| compound | symmetry | system | theory | remark | result | experiment |
|---|---|---|---|---|---|---|
| Rb3TcF8 | P63mc | - | r2SCAN | - | absolute value of eQV_zz/h at the technetium nucleus 27.5 MHz; max. NQR freq. (Tc) 4.58 MHz | - |
| ordered NiSi0.25Ge0.75 | Pm | biaxially strained by +1.5% in the (010) plane | MACE-MPA-0 (machine-learned potential) | - | strain energy E_s 2.097 meV per atom; half-trace of the in-plane stress tensor (compression negative) 1.673 GPa | - |
| NiSn4 | I4/mmm | - | SCAN | - | density of states within about 0.2 eV of the Fermi energy 0.455 states/eV per atom | - |
| Rb2Cu2USe4 | C2/m | - | r2SCAN+rVV10 | - | E(VB) − E(VB−1) in the spin channel of the valence-band maximum 0.28 eV | - |
| K2CdZr(C2O4)4·8H2O | I-4 | - | r2SCAN+rVV10 | - | volume 10.5 A^3/atom | - |
| Al4TiO8 | C2/m | conduction-band electrons | r2SCAN + SOC | - | maximum PF/τ at 300 K 16 ×10¹⁰ W/(m K² s); maximum PF/τ at 600 K 22 ×10¹⁰ W/(m K² s); maximum PF/τ at 900 K 25 ×10¹⁰ W/(m K² s) | - |
| La2MgPt2Zn3 | Cm | (010) surface, ending in La2MgPt2Zn3 over La2MgPt2Zn3 | r2SCAN | - | electron work function 3.31 eV | - |
| ScSe5 | Cmcm | two-dimensional crystal, 1 layer thick | PET-MAD-S 1.6 (machine-learned potential) | doubtful: it includes the strain energy of another functional's geometry | formation enthalpy -0.66 eV per atom | - |
| SrAgP | P63/mmc | - | r2SCAN | - | convex hull distance ΔE_hull 0.0 meV per atom; atomisation energy per atom 3.57 eV per atom; density ρ 5.37 g/cm^3 | - |
| Mn4GaC2As | P-6m2 | - | LDA | - | net spin moment 0.77 μB/atom | - |
| TaFe4Ag | F-43m | - | r2SCAN | - | CIE L* 81; CIELAB a* -4; CIELAB b* 8; chroma C* 9 | - |
| Al4SiC4 | P63mc | uniaxial [1-100] strain of +2% | HSE06 | - | lowest optical phonon frequency at Γ (imaginary shown as negative) 84.68 cm^-1 | - |
| zinc silicate (Zn2SiO4) | I-42m | - | r2SCAN | - | volume 12.3 A^3/atom | Zn2SiO4 (R-3): volume 12.52 Å³/atom (diffraction) |
| Fr3InAs2 | Ibam | - | r2SCAN+rVV10 | - | avg. Bader vol. (Fr) 45.8 Å3; avg. Bader vol. (In) 22.7 Å3; avg. Bader vol. (As) 43.3 Å3 | - |
| BaRu4Sb12 | Im-3 | - | r2SCAN | - | K_0 100 GPa | - |
| amorphous TiO2–Nb2O5–Ta2O5 (67.5 mol% TiO2, 21.2 mol% Nb2O5, 11.3 mol% Ta2O5) | - | - | r2SCAN | a learned potential made the glass | static dielectric constant 26.120 | - |
| Fe3Pt4Ag | P4/mmm | - | r2SCAN | - | K_0 199 GPa | - |
| wurtzite lithium iodide | - | - | r2SCAN + SOC | - | r2SCAN band gap with spin-orbit coupling 4.81 eV | LiI (P63mc): optical gap 6.12 eV (film, exciton spectrum) |
| LaSF | P4/nmm | - | HSE06 | - | calculated E_g 2.41 eV | optical gap 2.8 eV (at an unstated temperature) |
| Rb3AuCl2 | I4/mmm | - | HSE06 | - | density ρ 3.659 g/cm^3; mean nearest-neighbour (NN) spacing 3.335 Å; lattice parameter a 4.823 Å; c lattice constant 20.45 Å; average of the 6 shortest interatomic distances from the Cl site 3.394 Å | - |
| Ca2Pd6As3 | P-62m | - | r2SCAN | - | electronic DOS at the Fermi energy 0.24 per eV per atom | - |
| Al3CrO6 | Pc | - | r2SCAN+U and HSE06 | signs depend on the cell's orientation | piezoelectric coefficient e11 0.38 C m⁻²; piezoelectric coefficient e12 0.38 C m⁻²; piezoelectric coefficient e13 0.02 C m⁻²; piezoelectric coefficient e15 0.07 C m⁻²; piezoelectric coefficient e24 -0.05 C m⁻²; piezoelectric coefficient e26 0.32 C m⁻² | - |
| 1T'-MoTe2(001)/trigonal Ti2O(01-11) | - | - | r2SCAN+rVV10 | - | work of separation (WoS) 1.26 J m⁻²; minimum distance across the interface d_min 2.65 Å; Φ(MoTe2) − Φ(Ti2O) 1.19 eV | - |
| Ba6Mg7H26 | Immm | conduction-band electrons | r2SCAN + SOC | - | S (300 K, doping 1e+18 cm⁻³) -564 μV/K; S (300 K, doping 1e+19 cm⁻³) -367 μV/K; S (300 K, doping 1e+20 cm⁻³) -176 μV/K | - |
| MgHf6Rh5 | Immm | - | r2SCAN | - | C_abs/V of a small sphere in water (400–700 nm) 19 μm²/μm³; C_abs/V of a small sphere in water (700–1350 nm) 5.6 μm²/μm³ | - |
| Sc2CdGeO5 | P3m1 | - | revTPSS | - | calculated E_g (direct) 2.068 eV | - |
| Ca2Rh3IrGa4 | P-4m2 | - | r2SCAN | - | formation enthalpy -0.73 eV per atom | - |
| amorphous Hf51Ti35Zr14 oxide | - | - | r2SCAN+rVV10 | a learned potential made the glass | density ρ 7.08 g/cm^3 | - |
| Ba3Mg3Zn8 | Immm | - | r2SCAN | - | electronic DOS at the Fermi energy 0.47 per eV per atom | - |
| TiTaNbC3 | P4mm | - | PET-OMat-S (machine-learned potential) | - | lowest optical phonon frequency at Γ (imaginary shown as negative) 86.89 cm^-1 | - |
| Cd2SnBr6 | C2/m | - | r2SCAN+rVV10 | - | EFG tensor eigenvalue V_zz for Cd 1.30 ×10²¹ V/m²; quadrupole asymmetry parameter for cadmium 0.37; EFG tensor eigenvalue V_zz for Sn 2.51 ×10²¹ V/m²; quadrupole asymmetry parameter for tin 0.61 | - |
| cubic CoSi(110)/orthorhombic Ir2Si(010) | - | - | r2SCAN+rVV10 | - | work of separation (WoS) 3.79 J m⁻²; minimum distance across the interface d_min 2.31 Å; Φ(CoSi) − Φ(Ir2Si) -0.10 eV | - |